* HgCd3Te4 [P-43m]: r2SCAN+rVV10 formation energy -0.42 eV per atom
* Ag2HgI4 [No. 111], vacant silver site, μ_i fixed by the host's decomposition phases: r2SCAN+rVV10 with HSE06 band edges formation energy with Fermi level in mid gap 0.26 eV
* Ca2PdO4 [No. 55], vacant oxygen site, Wyckoff position 4g (0.21, 0.05, 0): r2SCAN with HSE06 band edges (remark: further charges may be stable) zero phonon line (hole capture at charge -1) 1.65 eV, relaxation energy (hole capture at charge -1) 0.55 eV, classical barrier to nonradiative capture (hole capture at charge -1) 0.55 eV, emission peak if radiative (hole capture at charge -1) 1.10 eV
* W3Rh2Pt [No. 156]: PBEsol lowest optical phonon at the zone centre (negative if imaginary) 25.69 cm⁻¹
* Zn2Ge2As3P [No. 5]: r2SCAN (remark: signs depend on the cell's orientation) piezoelectric strain coefficient (d14) -1.9 pC/N, piezoelectric strain coefficient (d16) 1.8 pC/N, piezoelectric strain coefficient (d21) 0.7 pC/N, piezoelectric strain coefficient (d22) 0.0 pC/N, piezoelectric strain coefficient (d23) -0.2 pC/N, piezoelectric strain coefficient (d25) -1.4 pC/N
* BaPtZn3 [Cmc21], (110) surface, 8.1 Å film: r2SCAN+D3(BJ)-ATM work function 2.37 eV
* non-crystalline Ge5Si5As5Te85 (at.%): a learned potential density 5.454 g/cm³, number density 28.017 atoms/nm³, mean coordination 2.520
* SbAs [No. 160]: r2SCAN-L lattice constant a 4.042 Å, lattice constant c 11.837 Å; vs experiment: a = 4.066, c = 10.889 Å (single crystal, 295 K, single-crystal X-ray diffraction)
* rhodium (111) deposited on lanthanum scandate (001): r2SCAN+rVV10 with HSE06 band edges electron barrier 2.73 eV
* La5Si2As2 [No. 64]: r2SCAN+rVV10 volume 27.7 Å³ per atom
* Ca3Rh2Zn4 [No. 12]: r2SCAN elastic constant (C46) 5.2 GPa
* hexagonal Eu(OH)3: r2SCAN formation energy -1.83 eV per atom; vs experiment: formation enthalpy -1332 kJ/mol (298 K)
* Ca6GeO8(100) surface [No. 225], O-terminated, with Ca4O2 beneath, from the bulk band edges: HSE06 surface electron affinity 0.88 eV
* Sr3Cu2O5 [Immm], neutral O vacancy, site 4j at 0.5 0 0.1, O-rich: r2SCAN formation energy 2.70 eV
* ScAuAl [No. 189]: r2SCAN plasma frequency 3.88 eV, rms Fermi velocity 5.34 ×10⁵ m/s, resistivity times mean free path 17.9 ×10⁻¹⁶ Ω m², lowest plasma frequency 2.51 eV, highest plasma frequency 5.71 eV, resistivity times mean free path along best axis 8.29 ×10⁻¹⁶ Ω m²
* Y2Mg17 [No. 166]: r2SCAN states at the Fermi level per eV per atom of its element (Y 4d) 1.27